First-principles data

When AgSr2LiO4 (P4/mmm) is calculated with PBEsol (remark: without LO-TO splitting), the highest zone-center phonon is 584 cm⁻¹.
When Cu2SiS2Te (Imm2) is calculated with PBEsol (remark: without LO-TO splitting), the highest zone-center phonon is 511 cm⁻¹.
When Hg2Pb4Se5Te (P-3m1) is calculated with HSE06 (remark: without LO-TO splitting), the highest zone-center phonon is 152 cm⁻¹.
We ran EAM (force field) on Al3Cu2 (P-3m1) (+1.2% shear deformation between [11-20] and [0001]) (remark: without LO-TO splitting) and found that its highest zone-center phonon is 404 cm⁻¹.
We ran SevenNet-0 (machine-learned potential) on UZnGa (P63/mmc) (remark: without LO-TO splitting) and found that its highest zone-center phonon is 174 cm⁻¹.
When PtZr2S3Se3 (P3m1) is calculated with HSE06+D3(BJ) (remark: without LO-TO splitting), the highest zone-center phonon is 350 cm⁻¹.
When MnP-type palladium monosilicide ((100) in-plane biaxial strain of -3.6%) is calculated with HSE03 (remark: without LO-TO splitting), the highest zone-center phonon is 404 cm⁻¹.
We ran PET-OMat-S (machine-learned potential) on Al4PAs2Sb (R3m) (remark: without LO-TO splitting) and found that its highest zone-center phonon is 410 cm⁻¹.
We ran r2SCAN+U on VIn2MgF6 (Fm-3m) (remark: without LO-TO splitting) and found that its highest zone-center phonon is 475 cm⁻¹.
When PtKO6I (P312) (ε_biax = +1.5% in the (11-20) plane, all other strains zero) is calculated with r2SCAN (remark: without LO-TO splitting), the highest zone-center phonon is 661 cm⁻¹.
We ran r2SCAN on YPb2SbO6 (C2/m) (remark: has imaginary modes; without LO-TO splitting) and found that its highest zone-center phonon is 737 cm⁻¹.
When InAgAt4 (I-4) is calculated with PET-MAD-S 1.6 (machine-learned potential) (remark: without LO-TO splitting), the highest zone-center phonon is 159 cm⁻¹.
When 2H delafossite copper aluminum dioxide (under an applied pressure of 8 GPa) is calculated with r2SCAN (remark: without LO-TO splitting), the highest zone-center phonon is 899 cm⁻¹. Measurements on CuAlO2 (delafossite 3R, R-3m) at ambient pressure find a highest zone-centre phonon of 773 cm⁻¹ (powder, 300 K, Raman spectroscopy).
When SnHfGe2O8 (Cmmm) is calculated with PBEsol (remark: without LO-TO splitting), the highest zone-center phonon is 796 cm⁻¹.
When UFe4Al8 (I4/mmm) is calculated with r2SCAN (remark: without LO-TO splitting), the highest zone-center phonon is 384 cm⁻¹.
We ran CHGNet 0.3.0 (machine-learned potential) on Zn2Ba3O5 (Immm) (remark: without LO-TO splitting) and found that its highest zone-center phonon is 418 cm⁻¹.